Computed values

tetragonal CaSi<sub>2</sub> by r²SCAN -> Re ε<sub>r</sub> at 633 nm wavelength -3.3, imaginary part of the dielectric function at 633 nm 11
cubic Y<sub>2</sub>O<sub>3</sub>, defect pair of a H interstitial defect and an Y vacancy by PBE0 (remark: the host may rearrange around v_Y–H_i(+2); the host may rearrange around v_Y–H_i(+1)) -> transition level ε(2+/+) measured from the VBM 1.07 eV
Ba3Cr2S6 [R-3c], temperature: 300 by Boltzmann equation in the hybrid HSE06 -> average phonon broadening relative to mode frequency at 300 K from the BTE with the HSE06 hybrid functional 2.30 %, HSE06 BTE fraction of phonon thermal conductivity arising from intermode tunneling at 300 K 11.63 %
Mg<sub>8</sub>PtSn<sub>2</sub> intermetallic [Immm] by r²SCAN -> absorptive part of the interband relative permittivity at 0.5 eV 30, absorptive part of the interband relative permittivity at 0.75 eV 26, absorptive part of the interband relative permittivity at 1 eV 23, absorptive part of the interband relative permittivity at 1.25 eV 25, absorptive part of the interband relative permittivity at 1.5 eV 38, absorptive part of the interband relative permittivity at 2 eV 42
TaMoPt<sub>6</sub> intermetallic [Pmm2] by r²SCAN -> absorptive part of the interband relative permittivity at 3 eV 29, absorptive part of the interband relative permittivity at 5 eV 9.7
radium ytterbium ruthenium oxide (Ra<sub>2</sub>YbRuO<sub>6</sub>) [Fm-3m] by r²SCAN -> formation energy -2.58 eV atom⁻¹
hexagonal HgO, -1% uniaxial strain along [11-20] by r2SCAN+D3(BJ) (remark: doubtful) -> directionally averaged hole effective mass (harmonic mean) 1.533 m0
potassium lanthanum sulfide (KLaS<sub>2</sub>) [R-3m] by r2SCAN+rVV10 -> highest phonon frequency ω<sub>max</sub> 294 cm^-1, frequency of the uppermost LO branch as q → 0 294 cm^-1, ⟨ω<sub>ph</sub>⟩ 158 cm^-1, first-moment Debye temperature 303 K, maximum phonon gap width Δω<sub>max</sub> 0 cm^-1, phonon zero-point energy E<sub>ZP</sub> 29.4 meV atom⁻¹
CaCs<sub>4</sub>H<sub>4</sub>S [I4/m] by r2SCAN+U ΔSCF, scaled to measurement -> estimated lowest 4f→5d absorption energy of Ce³⁺ 2.09 eV
Ba<sub>2</sub>B<sub>2</sub>O<sub>5</sub> [P-1] by r2SCAN shifted to the HSE06 gap -> refractive index at 589 nm for light polarized at 32° to a 1.66, n (λ = 589 nm, E at 24° to c) 1.71, index of refraction at 589 nm along a principal axis tilted 29° from b 1.72
VP<sub>2</sub>H<sub>8</sub>Br<sub>6</sub> [I4/m] by HSE06 -> calculated smallest direct gap 1.82 eV
MgZr2Pt9 [P4/mmm] by r²SCAN -> plasma energy ħω_p 3.72 eV, rms Fermi velocity ⟨v_F²⟩^(1/2) 4.00 ×10⁵ m/s, ρ<sub>0λ</sub> product 16.7 ×10⁻¹⁶ Ω m², ω<sub>p</sub>,min 3.49 eV, largest principal plasma frequency 3.82 eV, resistivity scaling figure of merit ρλ for the best axis 15.5 ×10⁻¹⁶ Ω m²
CaBi2 [Cmcm], (021) surface, ending in Bi over Bi and Ca by r2SCAN+rVV10 -> vacuum work function 4.19 eV
Ruddlesden-Popper Zn<sub>2</sub>K<sub>3</sub>F<sub>7</sub>, Li dopant on a Zn site by r2SCAN with HSE06 band edges (remark: further charges may be stable) -> emission FWHM at 300 K for electron capture in charge state 0 0.80 eV
monoclinic La2ScAlS6 (lanthanum scandium aluminum sulfide) [#14], 300 K by r²SCAN -> κ<sub>L</sub> ∥ a (within one 100 nm grain) 1.6 W m-1 K-1, grain-interior phonon thermal conductivity parallel to b at 100 nm grain size 1.7 W m-1 K-1, κ<sub>L</sub> along c in a single 100 nm grain 1.9 W m-1 K-1
USeS [Pnma] by r²SCAN -> saturation magnetic polarisation J<sub>s</sub> 0.35 T [experimental value: net moment 0.363 μB/atom (at 2 K, by SQUID magnetometry, on a single crystal)]